Calculated properties

When Al on Si's site in K6Si2O7 [P21/c] is calculated with r²SCAN with HSE06 band edges (remark: further charges may be stable), the ZPL energy for electron capture by the 0 charge state is 2.95 eV, the E_rel (e⁻ capture at q = 0) is 1.15 eV, the avg. phonon energy (e⁻ capture at q = 0) is 56 meV, the lower bound on the electron–phonon coupling strength (Huang–Rhys S) for electron capture at defect charge 0 is 20.4, the classical CC-diagram barrier to nonradiative electron trapping by a defect of charge 0 is 0.71 eV and the emission peak energy for radiative electron capture in charge state 0 is 1.80 eV. We ran r2SCAN on rhombohedral Sc₄Rh₂CuGa [R3̄m, #166] and found that its avg. Bader vol. (Sc) is 10.9 Å3, its avg. Bader vol. (Rh) is 26.3 Å3, its avg. Bader vol. (Cu) is 19.4 Å3 and its avg. Bader vol. (Ga) is 22.2 Å3. We ran r2SCAN on tetragonal LaMg₈Ni₄ [I4/mmm, #139] and found that its principal EFG component Vzz at the La site is 6.23 ×10²¹ V/m², its lanthanum electric field gradient (EFG) asymmetry parameter is 0.00, its absolute value of eQV_zz/h at the lanthanum nucleus is 31.0 MHz, its highest nuclear quadrupole resonance frequency of lanthanum is 6.65 MHz, its principal EFG component Vzz at the Ni site is -3.15 ×10²¹ V/m² and its nickel electric field gradient (EFG) asymmetry parameter is 0.57. When rhombohedral AuRuF₆ [R3̄, #148] is calculated with HSE06, the calculated band-gap energy is 0.9 eV. When orthorhombic CaAuIn₄ [Cmcm, #63] is calculated with r2SCAN, the imaginary part of the dielectric constant due to interband transitions at 3 eV is 12 and the imaginary part of the dielectric constant due to interband transitions at 5 eV is 3.2. When cubic MnNiRhIn [F4̄3m, #216] is calculated with r2SCAN, the 3d-projected local density of states at the Fermi level per eV per manganese atom is 0.14, the 3d-projected local density of states at the Fermi level per eV per nickel atom is 0.22, the 4d-projected local density of states at the Fermi level per eV per rhodium atom is 0.29, the 5s-projected local density of states at the Fermi level per eV per indium atom is 0.034 and the 5p-projected local density of states at the Fermi level per eV per indium atom is 0.24. We ran r2SCAN on chromium aluminium carbide MAX phase (remark: metallic, and in good metals electrons carry most of the heat) and found that its B/G ratio is 1.24, its longitudinal speed of sound is 8.10 km s⁻¹, its transverse elastic wave velocity vt is 5.04 km s⁻¹, its average speed of sound is 5.56 km s⁻¹, its θD is 738 K and its minimum lattice contribution to the thermal conductivity is 2.0 W/m·K. When it is measured, the longitudinal speed of sound is 8000 m/s (approximate, from two later studies), the transverse speed of sound is 4.45 km/s (polycrystal, ultrasonic speeds of sound) and the Debye temperature is 648 K (211 MAX phase, calorimetric). We ran vdW-DF3-opt2 on InTe [Fm-3m] and found that its formation energy from the elements is -0.3 eV atom⁻¹. Experimentally, InTe (I4/mcm) has a formation enthalpy of -17.2 kcal/mol, or -0.373 eV/atom (298 K).